First-principles data

Compound	Space group	Case	Theory	Remark	Calculated bandgap energy [eV]	lab value
alpha-quartz germanium oxide	P3₁21, trigonal	(0001)-plane biaxial strain: -1.5%	DD-RSH-CAM	-	7.92	unstrained GeO2 (hexagonal, quartz type, P3121): band gap = 6.6 eV
RbNaBr₂	P4/nmm, tetragonal	-	DFT (LDA)	-	3.23	-
K2NpPuS4	P2/m	-	hybrid DFT (HSE06)	-	1.43	-
In₂BiSbS₂	Cm, monoclinic	-3% strain along the [010] axis, no transverse cell relaxation	HSE06+D3(BJ)	-	1.08	-
InGaSnTe	Cc, monoclinic	-	hybrid DFT (HSE06)	-	0.46	-
La6IrO12	R-3	-	hybrid DFT (HSE06)	-	2.27	-
YScSeS	R3m	-	hybrid DFT (HSE06)	-	0.00	-
ScCuSnS₃	P2₁/m, monoclinic	-	HSEsol	-	1.37	-
PdHfO₂	R3̄m, rhombohedral	-	hybrid DFT (HSE06)	-	0.46	-
Hg₂Cd₂S₃Te	R3m, rhombohedral	-	hybrid DFT (HSE06)	-	0.00	-
chalcopyrite CuBS₂	-	-	DD-r2SCANH with spin-orbit coupling	-	2.82	band gap = 3.61 eV (powder, UV-Vis diffuse reflectance)
Mn₂Rh₅InB₂	P4/mbm, tetragonal	-	DFT (r2SCAN)	-	0.00	-
Ca4GeN4	P-1	-	hybrid DFT (HSE06)	-	2.58	-
Cs₂Hg₃I₈	Cm, monoclinic	after r2SCAN+rVV10 structural relaxation	HISS	-	2.95	-
LaSb₂O₄Cl	P4/mmm, tetragonal	-	HSE12	-	1.70	-
La(SH)₃	P6₃/m, hexagonal	-	hybrid DFT (HSE06)	-	3.39	-
Ne	Im-3m	at 2 GPa	optB86b-vdW	-	12.44	Ne (fcc, Fm-3m) at ambient pressure: band gap = 21.7 eV
Rb₂TiCl₄Br₂	I4/m, tetragonal	same cell size and shape as Rb₂ZrCl₄Br₂	rSCAN	-	2.26	-
Mg₂NiRh₅Si₂	P4/mbm, tetragonal	-	DFT-PBEsol	-	0.00	-
Mg2TiCd	P4/mmm	-	hybrid DFT (HSE06)	not the ground state	0.00	-
Zn₂In₃AlO₈	R3̄m, rhombohedral	-	HSEsol	-	3.20	-
SrSiO₃ (strontium metasilicate)	Pna2₁, orthorhombic	-	hybrid DFT (HSE06)	-	6.06	-
Na₂SrPuBr₈	P2/m, monoclinic	-	hybrid DFT (HSE06)	-	1.32	-
CaGaP	Pnma, orthorhombic	-	hybrid DFT (HSE06)	-	0.00	-
AgIn₂AsS₂	I4̄m2, tetragonal	-	hybrid DFT (HSE06)	-	0.80	-
Ba₂AlTaO₆ (barium aluminum tantalate)	Fm3̄m, cubic	P = 2 GPa	hybrid DFT (HSE06)	-	5.19	-
Co₂AgCu	P4mm, tetragonal	-	HSEsol	-	0.00	-
Tl2MgNpS4	P2/m	-	hybrid DFT (HSE06)	-	1.70	-
HgIn	I4₁md, tetragonal	-	DFT (r2SCAN)	-	0.00	HgIn (R-3m): band gap = 0 eV (a metal, no gap)
SrAg₂SnSe₂S₂	C2, monoclinic	-	hybrid DFT (HSE06)	-	0.81	-
KYbS₂	R3̄m, rhombohedral	-	hybrid DFT (HSE06)	-	2.23	-
Na₂CdSiSeS₃	Cmm2, orthorhombic	-	hybrid DFT (HSE06)	-	3.30	-